{"formula": "Zr5BeSn3", "sg": "P6_3/mcm", "xc": "PET-OMAD, by thermodynamic integration", "melting temperature Tm calculated with a foundation potential [K]": 2142, "melting enthalpy ΔHm from a foundation-model potential [kJ/mol]": 352.8, "solid-to-liquid volume change predicted by a foundation-model potential [%]": 6.7}
{"formula": "K2LiCuSi4", "sg": "Ama2", "xc": "a learned potential, harmonic, on a structure that the potential relaxed and DFT didn't", "upper-to-lower edge frequency ratio of the lowest phonon band gap (machine-learning potential, 1 if no gap)": 1.06, "vibrational zero-point energy calculated with a machine learning force field [meV per atom]": 38.1, "vibrational entropy at 298 K from a machine-learning potential [J/(mol K)]": 256.0}
{"formula": "SrAlSiH", "sg": "P3m1", "case": "temperature: 300", "xc": "self-consistent phonons (a learned potential corrected by r²SCAN, on DFT's structure as the potential relaxed it when warm)", "vibrational entropy at 300 K from SCPH with an r2SCAN-corrected machine-learning potential [J/(mol K)]": 89.6, "dynamical stabilization temperature (SCPH, r2SCAN-corrected potential) [K]": 0.0}
{"formula": "TaC", "sg": "P6_3/mmc", "xc": "PBEsol with the coupling to phonons", "electronic heat capacity coefficient γel [mJ/(mol K²)]": 1.29, "observed": "TaC (Fm-3m): Sommerfeld coefficient = 3.1 mJ/(mol K²) (from the normal state's heat capacity, on a pressed powder)"}
{"formula": "Pm3SnSe2", "sg": "Immm", "xc": "PBEsol, harmonic", "S_vib (298 K, PBEsol) [J/(mol K)]": 243.0, "min ωph(q) over cell-doubling q (PBEsol, < 0 if imaginary) [1/cm]": 38, "highest zone-centre vibrational frequency in PBEsol neglecting LO–TO splitting [1/cm]": 186, "PBEsol mean phonon frequency ⟨ω⟩ [1/cm]": 121, "ZPE (PBEsol) [meV per atom]": 22.5, "PBEsol first phonon gap edge ratio (upper/lower, 1 if gapless)": 1}
{"formula": "AlB2-type HfB2", "xc": "DFT-LDA", "entropy at 298.15 K [J/(mol K)]": 41.04, "observed": "standard entropy = 10.2 cal/(mol K) (298 K)"}
{"formula": "NbAuAl", "sg": "P6_3/mmc", "xc": "PET-MAD, harmonic (on a structure that the potential relaxed and DFT didn't)", "upper-to-lower edge frequency ratio of the lowest phonon band gap (machine-learning potential, 1 if no gap)": 1.3, "vibrational zero-point energy calculated with a machine learning force field [meV per atom]": 31.5, "vibrational entropy at 298 K from a machine-learning potential [J/(mol K)]": 104.7, "constant-volume heat capacity CV at 298 K (MLIP, harmonic approximation) [J/(mol K)]": 69.9}
{"formula": "Li2CaO2", "sg": "P-3m1", "xc": "PET-MAD, harmonic (on a structure that the potential relaxed and DFT didn't)", "upper-to-lower edge frequency ratio of the lowest phonon band gap (machine-learning potential, 1 if no gap)": 1, "vibrational zero-point energy calculated with a machine learning force field [meV per atom]": 70.7, "vibrational entropy at 298 K from a machine-learning potential [J/(mol K)]": 75.5, "constant-volume heat capacity CV at 298 K (MLIP, harmonic approximation) [J/(mol K)]": 94.0}
{"formula": "PrN2", "sg": "I4/mmm", "xc": "a learned potential, quasi-harmonic to first order, at constant pressure, on a structure that the potential relaxed and DFT didn't", "constant-pressure heat capacity at 300 K from a machine-learning potential [J/(mol K)]": 63.0}
{"formula": "L21 TiCu2In", "xc": "DFT (PBEsol)", "frequency of the lowest Γ-point optical mode (negative values denote imaginary frequencies) [1/cm]": 139.8, "average linear thermal expansion coefficient at 300 K [ppm/K]": 12.75, "Grüneisen constant γ at 300 K": 1.946, "constant-pressure heat capacity at 300 K [J/(mol K)]": 98.16, "entropy at 298.15 K [J/(mol K)]": 141.84}
{"formula": "PtS", "sg": "P42/mmc", "xc": "PET-OMAD-S (machine-learned potential)", "frequency of the lowest Γ-point optical mode (negative values denote imaginary frequencies) [1/cm]": 105.4, "average linear thermal expansion coefficient at 300 K [ppm/K]": 7.170, "linear thermal expansion coefficient perpendicular to the c axis at 300 K [ppm/K]": 6.135, "c-axis coefficient of thermal expansion (CTE) at 300 K [ppm/K]": 9.239, "Grüneisen constant γ at 300 K": 1.334, "constant-pressure heat capacity at 300 K [J/(mol K)]": 44.02, "observed": "heat capacity = 10.37 cal/(mol K) (298 K)"}
{"formula": "La3Au3Sb4", "sg": "I-43d", "xc": "PET-MAD, harmonic, on a structure that the potential relaxed and DFT didn't", "upper-to-lower edge frequency ratio of the lowest phonon band gap (machine-learning potential, 1 if no gap)": 1.13, "vibrational zero-point energy calculated with a machine learning force field [meV per atom]": 16.8, "vibrational entropy at 298 K from a machine-learning potential [J/(mol K)]": 479}